Simulation summary

Q: What does r²SCAN + spin-orbit coupling give for indium(III) selenide (In2Se3) (Cc, No. 9) (remark: The undoped crystal's own electrons and holes change the coefficient by 10 μV/K or more up to 10¹⁸ per cm³ at 900 K, and the second set's often at heavier doping and lower temperature too. Those values hang on the gap, and on giving electrons and holes the same relaxation time. r2SCAN usually makes a gap too narrow. HSE06 gives these bands a gap of 1.43 eV)?
A: The S_undoped(600 K) with DOS scattering is -835 μV/K and the S_undoped(900 K) with DOS scattering is -548 μV/K.

Q: What does r²SCAN give for La3SnO3 (C2/m, No. 12)?
A: The elastic tensor component C44 is 38.0 GPa, the elastic tensor component C55 is 40.8 GPa, the elastic tensor component C66 is 37.6 GPa, the elastic tensor component C15 is 7.9 GPa, the elastic tensor component C25 is -0.2 GPa and the elastic tensor component C35 is -12.5 GPa.

Q: What does r²SCAN+rVV10 give for Im-3m Cr (110)/F-43m SiC (110) (remark: this method failed a lab check: work of separation)?
A: The work of separation W_sep is 4.58 J/m^2.

Q: What does r²SCAN give for Lu2FeC4 (Ibam, No. 72)?
A: The elastic tensor component C11 is 364 GPa, the elastic tensor component C12 is 149 GPa, the elastic tensor component C13 is 53.7 GPa, the elastic tensor component C22 is 214 GPa, the elastic tensor component C23 is 72.4 GPa and the elastic tensor component C33 is 380 GPa.

Q: What does HSE give for Zr3TiO8 (P-43m, No. 215)?
A: The enthalpy of formation is -3.48 eV/atom.

Q: What does r²SCAN give for Ac2UNpO8 (P-1, No. 2)?
A: The electron mass 6° off the c-axis is 17 mₑ and the effective electron mass at 9° to the [1−10] direction is 33 mₑ.

Task: estimate the HSE result for interstitial H in β-Ga2O3 (C2/m) (remark: shallow levels aren't counted).
Answer: energetically favoured charge state throughout the gap 1 e

Q: What does G0W0+BSE give for PdPbF6 (R-3, No. 148) (ε_biax = +2% in the (0001) plane, all other strains zero)?
A: The spectral position of the lowest-energy bright exciton is 4.553 eV.

Q: What does r²SCAN + spin-orbit coupling give for TiVC2 (P6_3/mmc, No. 194)?
A: The orbital moment of V for c-axis magnetisation is -0.009 μ_B and the m_orb(V) for M ∥ a is -0.003 μ_B.

Task: estimate the r²SCAN result for Lu2Si2O7 (P21/c).
Answer: constant-volume specific heat capacity at 298 K 0.361 J g⁻¹ K⁻¹

Task: estimate the r²SCAN result for MnTi3Se6 (R-3, No. 148).
Answer: mean Mn Bader volume 11.8 Å^3, mean Ti Bader volume 10.0 Å^3 and mean Se Bader volume 28.3 Å^3

Task: estimate the r²SCAN result for Sc3MnIn3Ge2 (P-62m).
Answer: enthalpy of formation -0.48 eV/atom

Q: What does r²SCAN give for Bi2Te2O7 (C2/m, No. 12)?
A: The Vzz(Bi) is -58.1 ×10²¹ V/m², the electric field gradient asymmetry η at the bismuth nucleus is 0.42, the Bi quadrupolar coupling constant CQ (absolute value) is 593 MHz, the highest nuclear quadrupole resonance frequency of bismuth is 97.4 MHz, the Vzz(Te) is -50.5 ×10²¹ V/m² and the electric field gradient asymmetry η at the tellurium nucleus is 0.47.

Task: estimate the r²SCAN+rVV10 result for CsCuIn2Br8 (R-3, No. 148).
Answer: ΔE_hull 55 meV atom⁻¹, cohesive energy (E_coh) 2.89 eV/atom and density 4.66 g/cm^3

Q: What does r²SCAN give for Ru5RhGa6 (Immm, No. 71)?
A: The shear modulus μ is 101 GPa, the Young's modulus E is 263 GPa, the transverse contraction ratio is 0.30, the density is 10.5 g/cm^3, the B is 224 GPa and the universal elastic anisotropy index is 0.15.

Q: What does HSE06 + spin-orbit coupling give for valence-band holes in Li7TaO6 (R3, No. 146)?
A: The Seebeck coefficient at 900 K and a carrier concentration of 1e+18 cm⁻³ is 825 μV/K, the Seebeck coefficient at 900 K and a carrier concentration of 1e+19 cm⁻³ is 626 μV/K, the Seebeck coefficient at 900 K and a carrier concentration of 1e+20 cm⁻³ is 430 μV/K and the Seebeck coefficient at 900 K and a carrier concentration of 1e+21 cm⁻³ is 244 μV/K.

Q: What does r²SCAN with HSE06 band edges give for N on Al's site in In3AlN4 (Cm)?
A: The unpaired electron number in the q = +2 state is 0.00, the unpaired electron number in the q = +1 state is 1, the unpaired electron number in the q = 0 state is 0.00 and the unpaired electron number in the q = -2 state is 0.00.

Q: What does r²SCAN+rVV10 give for TlYGeCl6 (P312, No. 149)?
A: The me* is 1.70 mₑ.

Task: estimate the r²SCAN result for nickel chromate (NiCrO4) (Cmcm, No. 63).
Answer: net magnetic moment μ 0.00 μ_B/atom

Task: estimate the r²SCAN result for Sr5PtIn2 (Pbam, No. 55).
Answer: N(EF) with SOC 0.57 per eV per atom

Task: estimate the GGA-PBEsol result for tantalum pentoxide (Ta2O5) (Cmmm, No. 65) (biaxial ε∥ = +1.6%, (010) plane).
Answer: volume per atom 14.1 Å³/atom
When unstrained Ta2O5 (Pmmm) is measured, the volume is 12.73 Å³/atom (diffraction).

Task: estimate the r²SCAN+rVV10 result for CuMnTe2 (P-4m2, No. 115).
Answer: net magnetic moment μ 1.00 μ_B/atom

Task: estimate the r²SCAN+rVV10 result for MnRuNiAl (F-43m, No. 216) (+1.5% strain applied along the [001] axis).
Answer: volume per atom 12.6 Å³/atom

Task: estimate the r²SCAN result for Rh5Ir (P4/mmm).
Answer: CIE 1976 lightness 92, CIE a* -1, CIELAB b* (+ yellow, − blue) 3 and chroma in the CIE L*a*b* colour space 3